{"compound": "sodium chloride", "system": "under biaxial strain of +0.75% in the (001) plane", "experiment": "unstrained NaCl (NaCl structure, Fm-3m): band gap 8.5 eV (approximate value)", "method": "GW (G0W0 from PBE)", "calculated bandgap [eV]": 8.03}
{"compound": "hcp Sr", "space_group": "P63/mmc", "method": "GGA-PBEsol", "lowest optical-branch frequency at the BZ center (negative for an imaginary mode) [cm-1]": 40.85}
{"compound": "gersdorffite (nickel arsenic sulfide)", "space_group": "P2_13", "method": "PET-OMAD-S (machine-learned potential)", "remark": "without LO-TO splitting", "ω_max(Γ) [cm-1]": 325}
{"compound": "V2Fe4AlSi", "space_group": "R-3m", "method": "r²SCAN", "crystal density [g/cm³]": 7.06, "cohesive energy [eV per atom]": 4.82, "Fermi-level density of states [per eV per atom]": 0.63}
{"compound": "AlB2P3O12", "space_group": "Cc", "method": "r²SCAN, of the electrons alone, at long wavelengths", "linear birefringence": 0.003, "refractive index n": 1.454}
{"compound": "ThMn2Se4", "space_group": "I422", "method": "HSE", "calculated smallest valence-to-conduction band separation at the same k-point [eV]": 1.92}
{"compound": "Al2AgTi", "space_group": "P4/mmm", "method": "GGA-PBEsol", "atomic volume [Å³/atom]": 15.8}
{"compound": "B3 beryllium selenide", "system": "under biaxial strain of -0.75% in the (001) plane", "method": "AM05", "orientationally averaged effective hole mass (harmonic average) [m0]": 0.354}
{"compound": "RbSeO2F", "space_group": "Pc", "system": "temperature: 300", "method": "PET-OMAD, anharmonic (SCPH), at 300 K (on a structure that the potential relaxed and DFT didn't)", "SCPH atomic volume at 300 K using a machine learning interatomic potential [Å³/atom]": 18.88}
{"compound": "TaNbSi", "space_group": "P3m1", "method": "r²SCAN", "remark": "without LO-TO splitting", "ω_max(Γ) [cm-1]": 429}
{"compound": "Ta7Cu3O19", "space_group": "P6_3/m", "method": "HSE", "calculated bandgap [eV]": 2.46}
{"compound": "Heusler SnCo2Ti", "space_group": "Fm-3m", "system": "(110) slab, film 6.4 angstroms in thickness", "method": "DFT-LDA", "vacuum work function [eV]": 4.57}
{"compound": "calcium fluoride", "space_group": "Fm-3m", "system": "under biaxial strain of +1.5% in the (001) plane", "method": "GGA-PBEsol", "ΔE vs. the undeformed cell [meV atom⁻¹]": 2.862, "mean in-plane stress (negative in compression) [GPa]": 2.672}
{"compound": "Eu3BO6", "space_group": "Cmc21", "method": "r²SCAN", "atomic volume [Å³/atom]": 12.9}
{"compound": "Al2Li", "space_group": "I4_1/amd", "method": "r²SCAN", "hyperbolic bandwidth [eV]": 0.00, "C*ab": 3, "CIE L*": 90, "red–green coordinate a*": -2, "CIE b*": -2, "minimum ħω_p over polarizations [eV]": 5.59}
{"compound": "CuBrCl", "space_group": "Cmc2_1", "method": "constrained RPA (on PBEsol's bands without spin)", "energy needed to transfer an electron from one ion to another, normalized by its orbitals' broadening from hopping": 2.49, "frontier d-band interaction-to-bandwidth ratio U/W (cRPA)": 2.24, "U_cRPA (frontier d bands) [eV]": 2.1}
{"compound": "CoTaP", "space_group": "Pnma", "method": "r²SCAN", "formation energy per atom [eV per atom]": -0.80}
{"compound": "SnSi7", "space_group": "P3m1", "method": "PET-OMAD-S (machine-learned potential)", "elastic stiffness c44 [GPa]": 31.60, "νH": 0.284, "calculated Vickers hardness (empirical relation) [GPa]": 6.055, "longitudinal acoustic velocity (polycrystalline average) [km s⁻¹]": 6.618, "polycrystalline shear wave velocity [km s⁻¹]": 3.636, "Debye temperature (elastic) [K]": 433.4}
{"compound": "AlGaCdTe4", "space_group": "I-4", "method": "HSE", "calculated bandgap [eV]": 1.98}
{"compound": "OsTi2Si", "space_group": "F-43m", "method": "GGA-PBE", "formation energy per atom [eV per atom]": -0.50}
{"compound": "Bi2Ni3S2", "space_group": "Cmcm", "system": "NSP calculation", "experiment": "Bi2Ni3S2 (C2/m): volume 18.28 Å³/atom (diffraction)", "method": "r²SCAN", "atomic volume [Å³/atom]": 18.3}
{"compound": "BaTl2Br4", "space_group": "Pmmn", "method": "r²SCAN+rVV10", "net magnetic moment μ [μ_B/atom]": 0.00}
{"compound": "RuTiCa2O6", "space_group": "P2_1/c", "method": "r²SCAN", "crystal density [g/cm³]": 4.80, "formation energy with respect to competing phases [meV atom⁻¹]": 5, "cohesive energy [eV per atom]": 5.98, "Fermi-level density of states [per eV per atom]": 0.26}
{"compound": "Fe3P4Se2", "space_group": "P2_1/c", "method": "r²SCAN", "formation energy per atom [eV per atom]": -0.40}